{"formula": "NpAsTe", "sg": "P4/nmm", "case": "+2% [001] uniaxial strain", "xc": "PBEsol", "mean transverse strain [%]": -0.598}
{"formula": "Li2PdO3", "sg": "C2/m", "xc": "HSE06", "calculated band gap [eV]": 3.20, "experiment": "band gap = 2.29 eV (UV-vis diffuse reflectance)"}
{"formula": "KRbI₂O₆", "sg": "Pm", "xc": "HSE06", "remark": "without LO-TO splitting", "top optical phonon [cm-1]": 833}
{"formula": "SrZrP₂", "sg": "R-3m", "xc": "r²SCAN", "net moment [μB/atom]": 0.00}
{"formula": "wollastonite (CaSiO₃)", "sg": "P-1", "case": "Ca vacancy, 2i site at (0.03, 0.25, 0.01), under the growth conditions most favorable for the defect", "xc": "r2SCAN with HSE06 band edges", "formation energy with Fermi level at valence band top (charge +2) [eV]": 2.56, "formation energy with Fermi level at valence band top (charge +1) [eV]": 3.30, "formation energy with Fermi level at valence band top (charge -1) [eV]": 5.41, "formation energy with Fermi level at valence band top (charge -2) [eV]": 8.08}
{"formula": "FrPdF₃", "sg": "Pm-3m", "xc": "r²SCAN", "sizes of spin moments (with spin-orbit coupling, Pd) [μB]": 1.26}
{"formula": "SrSi₇P₁₀", "sg": "P1", "case": "As dopant on a Si site, 1a (0.42, 0.3, 0.74), allowed μi giving the lowest defect ΔHf", "xc": "r2SCAN with HSE06 band edges", "formation energy with Fermi level at valence band top (charge +1) [eV]": 0.23, "formation energy with Fermi level at valence band top (charge 0) [eV]": 1.39}
{"formula": "RbBiOsO6", "sg": "P312", "xc": "r2SCAN shifted to the HSE06 gap", "refractive index at 589 nm (across c)": 0.44, "refractive index at 589 nm (along c)": 2.37}
{"formula": "TlTbW2O8", "sg": "C2/c", "xc": "r²SCAN", "electron density of states mass [m_e]": 3.9, "effective density of conduction states at 300 K [per cm³]": 1.9e+20, "distance to the next conduction band [eV]": 0.22, "hole mass [m_e]": 1.5, "hole density of states mass [m_e]": 1.5, "effective density of valence states at 300 K [per cm³]": 4.4e+19}
{"formula": "PmPaSe₄", "sg": "C2/m", "xc": "r2SCAN+rVV10", "mean electron mass [m_e]": 4.80}
{"formula": "Li₇NbO₆", "sg": "R3", "case": "O vacancy, Wyckoff site 9b, x = 0.05, y = 0.68, z = 0.1", "xc": "r2SCAN with HSE06 band edges", "remark": "The perfect crystal gains by a distortion that a defect or a carrier set off in another calculation, so it is probably unstable at 0 K, and these numbers are for the undistorted form", "unpaired electrons (charge +2)": 0.00, "unpaired electrons (charge +1)": 1, "unpaired electrons (charge -1)": 1}
{"formula": "SiO₂", "sg": "P1", "case": "vanadium dopant on a Si site (site 2 of 4), sublattice concentration 1/16", "xc": "r²SCAN", "calculated widest gap near the Fermi level [eV]": 2.986, "calculated gap between filled and empty levels [eV]": 0.849, "experiment": "undoped SiO2 (quartz, P3121): band gap = 9.0 eV (approximate)"}
{"formula": "La3FeIn3Ge2", "sg": "P-62m", "xc": "r²SCAN", "log moment slope with log volume": 0.67, "hydrostatic bulk modulus [GPa]": 66.5}
{"formula": "Mg₅In₂", "sg": "Ibam", "xc": "r²SCAN", "nearest neighbours (Mg–In) [Å]": 2.94}
{"formula": "tetragonal tungsten bronze Ba₃TiTa₄O₁₅", "sg": "P4/mbm", "xc": "HSE06", "calculated band gap [eV]": 3.57}
{"formula": "1T-HfSe2", "sg": "P-3m1", "case": "electrons", "xc": "HSE06 + SOC", "Seebeck coefficient at 600 K (doping 1e+18 per cm³) [μV/K]": -679, "Seebeck coefficient at 600 K (doping 1e+19 per cm³) [μV/K]": -481, "Seebeck coefficient at 600 K (doping 1e+20 per cm³) [μV/K]": -288, "Seebeck coefficient at 600 K (doping 1e+21 per cm³) [μV/K]": -120}
{"formula": "FeWB₄", "sg": "Immm", "xc": "HSE06", "remark": "doubtful", "energy of formation [eV/atom]": -0.11}
{"formula": "Tm₃As₂S₃ (112)", "sg": "I4/mmm", "xc": "r²SCAN", "work function [eV]": 3.28}
{"formula": "Y₅RuIn₄", "sg": "P4/mmm", "xc": "r²SCAN", "electrons per atom (filled shells, Y 4d)": 2.1, "band centre from the Fermi level (filled shells, Y 4d) [eV]": -1.91, "electrons per atom (filled shells, Ru 4d)": 7.5, "band centre from the Fermi level (filled shells, Ru 4d) [eV]": -1.84, "electrons per atom (filled shells, In 5s)": 1.2, "band centre from the Fermi level (filled shells, In 5s) [eV]": -5.80}
{"formula": "K₄GeO₄", "sg": "P-1", "case": "p-type carriers", "xc": "r2SCAN + SOC", "remark": "The holes are so heavy that they may hop rather than move in bands, which the calculation assumes", "Seebeck coefficient at 600 K (doping 1e+18 per cm³) [μV/K]": 810, "Seebeck coefficient at 600 K (doping 1e+19 per cm³) [μV/K]": 612, "Seebeck coefficient at 600 K (doping 1e+20 per cm³) [μV/K]": 413, "Seebeck coefficient at 600 K (doping 1e+21 per cm³) [μV/K]": 217}
{"formula": "ZnS", "case": "Hf diffusing interstitially, zinc-blende, net charge +4", "xc": "RPA+ on r2SCAN's orbitals", "remark": "In r2SCAN a form with the displaced host atom further from the guest, or the host further rearranged, lies up to 0.3 eV below the lowest compact form; this method missed its lab check", "migration barrier (in all three dimensions) [eV]": 0.82}
{"formula": "Rb2AgPdF6", "sg": "Fm-3m", "xc": "r²SCAN", "colour CIELAB (L*)": 56, "colour CIELAB (a*)": -23, "colour CIELAB (b*)": -13, "colour CIELAB (C*)": 27}
{"formula": "Y₆PdTe₅", "sg": "C2/m", "xc": "r2SCAN+rVV10", "field gradient Vzz (Pd) [×10²¹ V/m²]": -5.70, "field gradient's asymmetry (Pd)": 0.72, "quadrupole coupling size (Pd) [MHz]": 90.9, "highest NQR line (Pd) [MHz]": 25.2}
{"formula": "C₇H₇IO₂", "sg": "P2₁", "xc": "HSE06", "calculated least direct gap [eV]": 3.42, "calculated band gap with spin-orbit coupling [eV]": 3.27, "calculated least direct gap with spin-orbit coupling [eV]": 3.30}